Computed values

Zn2TiGeO6 (R3) was studied in HSE06, where its lowest optical phonon at the zone centre (negative if imaginary) equals 110.7 cm⁻¹. Within r²SCAN+rVV10, the silver copper chloride AgCu₅Cl₁₂ (P1̄) is found to have a hole mass within layers of 1.2 m_e, a hole density of states mass of 1.9 m_e, an effective density of valence states at 300 K of 6.4e+19 per cm³, a distance to the next valence band of its spin of 0.11 eV and a distance to the valence top of the other spin of 0.12 eV. a-Sb₉Te₅₄Se₃₇ was studied in r²SCAN+rVV10 (remark: a learned potential made the glass), where its harmonic heat capacity (100 K) equals 0.187 J/(g K), its harmonic heat capacity (150 K) equals 0.207 J/(g K), its harmonic heat capacity (200 K) equals 0.216 J/(g K), its harmonic heat capacity (250 K) equals 0.220 J/(g K), its harmonic heat capacity (300 K) equals 0.223 J/(g K) and its harmonic heat capacity (400 K) equals 0.225 J/(g K). GeSi₈C (R3m) ((101̄0) biaxial strain, ε_∥ = +1.5%, ε_⊥ = 0) was studied in PET-OMat-S (machine-learned potential), where its lowest optical phonon at the zone centre (negative if imaginary) equals 70.74 cm⁻¹. Within r2SCAN, intermetallic VFePt₂ (Pmmn) is found to have a nearest neighbours (Fe–Pt) of 2.67 Å and a nearest neighbours (V–Pt) of 2.68 Å. the cesium thallium tungsten sulfide CsTlWS₄ (P2₁/m) was studied in r²SCAN+rVV10, where its mean electron mass equals 1.70 m_e. the lanthanum palladium copper germanide La₂Pd₄CuGe₃ (P4̄m2) was studied in r2SCAN, where its electrons per atom (filled shells, La 5d) equals 2.1, its band centre from the Fermi level (filled shells, La 5d) equals -2.44 eV, its electrons per atom (filled shells, La 4f) equals 0.2, its band centre from the Fermi level (filled shells, La 4f) equals -1.97 eV, its electrons per atom (filled shells, Pd 4d) equals 9.2 and its band centre from the Fermi level (filled shells, Pd 4d) equals -3.51 eV. Ac2AgP2O (C2/m) was studied in r2SCAN, where its energy above hull equals 2 meV/atom, its cohesive energy equals 5.11 eV/atom, its density equals 7.64 g/cm³ and its formation energy with spin-orbit coupling equals -1.849 eV/atom. Within r²SCAN with HSE06 band edges, an interstitial hydrogen atom (Hᵢ) in copper indium zirconium selenide CuInZrSe₃ (Cmcm) is found to have a transition level above valence band (+1/-1) of 0.32 eV and a transition level below conduction band (+1/-1) of 0.46 eV. When Sr2Pt2Cd (Immm) is measured, the volume is 24.86 Å³/atom (293 K, diffraction). Sr2Pt2Cd (Immm) was studied in rev-vdW-DF2, where its volume equals 25.1 Å³/atom. Within HSE06, GdAgOTe (P4/nmm) is found to have a lowest optical phonon at the zone centre (negative if imaginary) of 41.61 cm⁻¹. Within HSE06, Zr4CdGa (I422) is found to have a density of states within about 0.4 eV of the Fermi level of 0.774 states/eV per atom and a highest zone-centre vibration of the computed cell of 266.8 cm⁻¹. the strontium copper platinum oxide Sr₃CuPtO₆ (C2/c) was studied in r2SCAN, where its highest phonon frequency equals 626 cm-1, its mean phonon frequency equals 297 cm-1, its Debye temperature of the mean phonon frequency equals 569 K, its widest phonon gap equals 13 cm-1, its zero point energy equals 55.2 meV/atom and its isochoric specific heat at 298 K equals 0.365 J/(g K). the barium erbium silver sulfide BaErAgS₃ (C2/m) was studied in HSE06, where its energy of formation equals -1.83 eV/atom. The (001) surface of PbNbF6 (Fm-3m) (8.8 Å film) was studied in PBEsol (remark: doubtful: a missing or small moment may come from starting with too little spin, or none), where its density of states within about 0.2 eV of the Fermi level equals 1.761 states/eV per atom. Within r2SCAN, LiAuSb (F-43m) is found to have a plasma frequency of 6.21 eV, a rms Fermi velocity of 8.90 ×10⁵ m/s and a resistivity times mean free path of 11.7 ×10⁻¹⁶ Ω m². the copper iron palladium oxide Cu₂Fe₃PdO₈ (R3̄m) was studied in HSE06, where its sizes of the largest moments within atomic spheres (Fe) equals 4.03 μB, its sizes of the largest moments within atomic spheres (Cu) equals 0.75 μB and its sizes of the largest moments within atomic spheres (O) equals 0.22 μB. Within r²SCAN+rVV10, the 99Ru Mössbauer spectrum of BaAg2RuBr8 (P-1) is found to have an isomer shift against Ru metal (Ru) of -0.52 mm/s, a quadrupole coupling (Ru) of 1.15 mm/s, a field gradient Vzz (Ru) of 14.8 ×10²¹ V/m² and a field gradient's asymmetry (Ru) of 0.39. TlCe2CuS4 (Cmcm) was studied in r²SCAN shifted to the HSE06 gap, where its computed onset above band gap equals 0.80 eV, its onset of direct absorption at 10 per μm equals 4.09 eV, its direct absorption at 589 nm equals 0.00 per μm and its efficiency of an ideal solar cell 0.5 μm thick by direct absorption equals 10.3 %. Within HSE06 with spin–orbit coupling, n-type conduction in SrCa₂BN₃ (P4/mmm) is found to have a highest power factor over relaxation time (300 K) of 2.6 ×10¹⁰ W/(m K² s), a highest power factor over relaxation time (600 K) of 6.9 ×10¹⁰ W/(m K² s) and a highest power factor over relaxation time (900 K) of 12 ×10¹⁰ W/(m K² s). Experiment gives NiCo (alloy, Fm-3m) a saturation moment per atom of 1.235 μB (magnetic induction). Within mBEEF, intermetallic NiCo (Pm3̄m) is found to have a net moment of 1.32 μB/atom. Within r2SCAN, CsC9 (P6/mmm) is found to have an energy of formation of -0.05 eV/atom. Within r2SCAN, a (001)-oriented surface of strontium zinc oxide SrZnO₂ (Pnma) (O-terminated, with SrZn beneath, from the bulk band edges) is found to have a surface electron affinity of 2.83 eV. Within r²SCAN+rVV10, the cesium yttrium thorium sulfide Cs₂YThS₄ (P2/m) is found to have a nearest neighbours (Y–S) of 2.79 Å, a nearest neighbours (Th–S) of 2.81 Å and a nearest neighbours (Cs–S) of 3.43 Å.